First-principles data

At the a switching path (energies and Berry phases in r²SCAN+rVV10) level, Nb2Cs2OSe5 (#4) shows an intrinsic ferroelectric switching field E_sw of 44.3 MV/cm.

At the LDA level, ordered CaTe0.5Se0.5 (#123) shows a v_t (polycrystal) of 2.688 km/s and a Θ_D (elastic) of 294.4 K.

According to r²SCAN, IrLi3 (#191) has a net magnetization of 0.0 μB/atom.

At the HSE06 level, YGeAsO6 (#149) shows a theoretical direct gap E_g^dir of 6.38 eV and a mass density of 5.48 g cm⁻³.

According to PBE, SrCrHO2 (C2221) has a net magnetization of 0.0 μB/atom.

According to PBEsol, B3N2P (I-4m2) (remark: without LO-TO splitting) has a highest Γ-point phonon frequency of 1036 cm^-1.

According to r²SCAN+rVV10, BeCaSiO4 (#82) has a ΔE_f of -3.1 eV atom⁻¹.

According to r²SCAN, of the electrons alone, at long wavelengths, NaAsTe2 (#166) has a birefringence of 1.858 and an index of refraction (n) of 4.100.

According to r²SCAN, TiSnSb (Fddd) has an average C_abs/V of a small sphere in water (λ = 700–1350 nm) of 4.4 μm² per μm³ and an average C_abs/V of a small sphere in water (λ = 400–700 nm) of 10.3 μm² per μm³.

At the r²SCAN+rVV10 level, AlSiTe (#166) shows a ΔE_f of -0.3 eV atom⁻¹.

According to r²SCAN, double perovskite MoLa2LiO6 has a ΔE_f of -3.0 eV atom⁻¹.

At the r²SCAN+rVV10 level, CrO2H (#29) shows a ΔE_f of -2.0 eV atom⁻¹. Experimentally, Cr2O3(H2O) (phase not stated) has a formation enthalpy of -360 kcal/mol (298 K).

According to RPBE, Bi2Ni (0001) (#164) has a RPBE-calculated hydrogen adsorption energy ΔE_H* of 0.41 eV, an energy of adsorption of CO (GGA-RPBE) of -0.20 eV and a ΔE_H* − ΔE_CO* from RPBE of 0.61 eV.

At the PBEsol level, SnMn3C (#221) shows an atomic volume of 11 Å³ per atom.

At the r²SCAN level, TiPN3 (#9) shows a d_h of 4.9 pC/N, a highest piezoelectric charge constant in shear of 10.5 pC/N and a k²_max (thickness-shear mode) of 4.3 %.

According to r²SCAN+rVV10, VNaF3 (#62) has an atomic volume of 12 Å³ per atom.

According to r²SCAN, Rh2Nb3Li19Te5 (#99) (wavelength: 633, thickness: 10) has a yellowness (b*) of -2, a C* value in CIELAB colour space of 3, a solar absorptivity of a planar surface of 56 %, a visible light transmittance of a film 10 nm thick of 66 %, a hyperbolic bandwidth of 0.00 eV and a ΔR between polarizations at 633 nm of 11 points.

At the r²SCAN level, NbTa6Sb (#200) shows a ΔE_f of -0.1 eV atom⁻¹.

According to r²SCAN+U+rVV10, CoCs3Cl5 (#140) (remark: the magnetic order is undecided) has a net magnetization of 0.3 μB/atom.

At the RPBE level, a nanosheet of GeSb2Se2Te2 shows an electron effective mass of 0.14 mₑ.

According to vdW-DF-cx, Cu3Ni (#221) (in the unit cell of PtCu3) (remark: doubtful) has an average DOS within approximately ±0.2 eV of the Fermi level of 0.590 states/eV per atom and a Fermi velocity averaged over the Fermi surface of 3.935 10⁵ m/s.

According to PET-MAD-S 1.6 (machine-learned potential), tetragonal GeO2 (P = 3 GPa) has an atomic volume of 9 Å³ per atom. In experiments on GeO2 (P42/mnm) at ambient pressure, the volume is 9.26 Å³/atom (diffraction).

At the r²SCAN+D4 level, α-LiAlO2 (R-3m) shows a ΔE_f of -3.0 eV atom⁻¹. Measurements on LiAlO2 (P41212) find a formation enthalpy of -1190 kJ/mol (298 K, Kubaschewski's thermochemical tables).

According to r²SCAN, Ga5Co2Fe (#84) has a net magnetization of 0.5 μB/atom.

At the r²SCAN level, ThNb2O6 (C2/m) shows a theoretical bandgap energy of 0.4 eV.

According to r²SCAN+rVV10, InLiTe2 (#156) has an atomic volume of 29 Å³ per atom.

According to PBEsol, OsAl (Pm-3m) has an a-axis lattice constant of 2.995 Å, a mass density of 13.43 g cm⁻³, an average nearest-neighbor distance ⟨d_NN⟩ of 2.594 Å and an Os–neighbour distance averaged over the 8 closest atoms of 2.594 Å. In the lab, it shows a = 3 Å (CsCl type, 298 K) and a density of 13.288 g/cm³ (X-ray).

At the r²SCAN level, ScKTe2 (#166) shows an optical permittivity ε_opt of 7.02, a lowest optic-mode frequency ω_opt,min of 93 cm^-1, a highest Γ-point phonon frequency including LO–TO splitting of 248 cm^-1, a maximum principal refractive index n_max of 2.83 and a largest principal component of the Born dynamical charge on scandium of 4.52 e.

At the PBEsol level, Al4Ru3Co (#229) shows an atomic volume of 13 Å³ per atom.

According to MACE-MPA-0 (machine-learned potential), ScYN2 (#123) has a G_VRH of 142.6 GPa, an E_VRH of 339.8 GPa, a single-crystal elastic constant C11 of 374.9 GPa, a single-crystal elastic constant C12 of 79.05 GPa, a single-crystal elastic constant C13 of 94.10 GPa and a single-crystal elastic constant C33 of 368.5 GPa.

At the r²SCAN level, HfFeInAl4 (P4/mmm) shows a modulus of elasticity in shear of 69 GPa and a modulus of elasticity in tension of 169 GPa.

According to PBE, Zn3Cd2MgO6 (100) (#5) (5.1 Å thick film) has a theoretical bandgap energy of 1.3 eV.